## SbI3 (rhombohedral, R-3, hexagonal axes, Z = 6, 300 K, hexagonal setting, synchrotron powder XRD)
Experimental results
volume of the conventional unit cell: 1023 Å³